DFT results

## tetragonal Ca$_2$Ni$_3$GaAs$_4$ (#115)
r2SCAN results
imaginary part of the interband dielectric function at 3 eV: 12
imaginary part of the interband dielectric function at 5 eV: 8.3

## a-Al$_2$O$_3$, Ag interstitial, average over sites
HSE06 results
remark: this method missed its lab check; a learned potential made the glass; only 3 of 6 sites gave a value; often inside a band
vertical transition level (+1 → +2) relative to the valence band maximum: -0.75 eV
E$_{CBM}$ − ε$_{vert}$(+1→+2): 6.25 eV

## tetragonal BaLa$_2$PtO$_5$ (#127), O vacancy, 2b (0 0 0.5), allowed μ$_i$ giving the lowest defect E$_{form}$
r2SCAN with HSE06 band edges results
remark: further charges may be stable
midgap formation energy: 1.94 eV

## EuGeS3 (P-1)
HSE06 results
theoretical minimum direct band gap: 1.88 eV

## rhombohedral Ir$_3$Te$_8$
r2SCAN+rVV10 results
elastic constant C$_{11}$: 150 GPa
elastic constant C$_{12}$: 41.9 GPa
elastic constant C$_{13}$: 47.0 GPa
elastic constant C$_{33}$: 150 GPa
elastic constant C$_{44}$: 71.1 GPa
elastic constant C$_{14}$: 11.0 GPa

## rhombohedral ZnPdF$_6$ (#148), In at the Zn position
r2SCAN with HSE06 band edges results
remark: further charges may be stable
ZPL position for hole capture by a center of charge 0: 2.43 eV
lattice relaxation energy for hole capture by the 0 charge state: 0.86 eV
mean phonon energy E$_{ph}$ for capture of a hole by the 0 charge state: 52 meV
lower bound on the electron–phonon coupling strength (Huang–Rhys S) for hole capture at defect charge 0: 16.4
classical energy barrier for hole capture by multiphonon emission at charge 0: 0.73 eV
emission peak energy for radiative hole capture in charge state 0: 1.58 eV

## monoclinic Ba$_2$WO$_3$F$_4$ (#9), Cl at the O position, Wyckoff position 4a (0.06, 0.41, 0.18)
r2SCAN with HSE06 band edges results
(+/0) thermodynamic transition level above the valence band edge: 3.75 eV
(+/0) thermodynamic transition level below the conduction band edge: 1.54 eV
(0/−) thermodynamic transition level above the valence band edge: 4.91 eV

## orthorhombic CoRh$_2$Pt$_5$ (#69)
r2SCAN results
cobalt 3d density of states at the Fermi energy per eV per cobalt atom: 0.97
rhodium 4d density of states at the Fermi energy per eV per rhodium atom: 1.35
platinum 5d density of states at the Fermi energy per eV per platinum atom: 0.81

## hexagonal HfLiZn (#187)
PET-OMat-S (machine-learned potential) results
lowest zone-centre optic mode frequency (negative when imaginary): 87.57 cm⁻¹

## 3R-copper gallium oxide
SevenNet-0 (machine-learned potential) results
average volume per atom: 11.3 A^3/atom
experiment: volume = 11.32 Å³/atom (diffraction)

## trigonal LaFeTeO$_6$ (#163)
r2SCAN+U results
density of states effective mass for electrons: 10 m_0
N$_c$ at 300 K: 8.2e+20 cm^-3
ΔE to next CB (same spin): 0.00 eV
effective hole mass: 6.9 m_0
m*$_{DOS}$,h: 10 m_0
effective density of states at the valence band edge at 300 K: 8e+20 cm^-3

## orthorhombic V$_6$SiC$_4$ (#63)
r2SCAN results
K$_0$: 253 GPa

## rhombohedral Cd$_2$Zn$_5$Te$_7$ (#160)
PBEsol results
average volume per atom: 29.7 A^3/atom

## orthorhombic Mg$_2$Zn$_2$Ga (#71)
r2SCAN results
elastic constant C$_{11}$: 156 GPa
elastic constant C$_{12}$: 49.5 GPa
elastic constant C$_{13}$: 13.6 GPa
elastic constant C$_{22}$: 125 GPa
elastic constant C$_{23}$: 36.2 GPa
elastic constant C$_{33}$: 102 GPa

## tetragonal bismuth niobate (BiNbO$_4$) (#88), (001) slab, 8.4 Å slab
r2SCAN+rVV10 results
VBM depth below vacuum: 7.20 eV

## R-3m Pt2Te3(0001) on P-3m1 Pr2O2Se(0001)
r2SCAN+rVV10 with HSE06 band edges results
remark: this method failed a lab check: a barrier's change between two metals on one substrate; 4f levels left out
E$_c$ − E$_F$ at the interface: 2.45 eV
E$_F$ − E$_v$ at the interface: 0.55 eV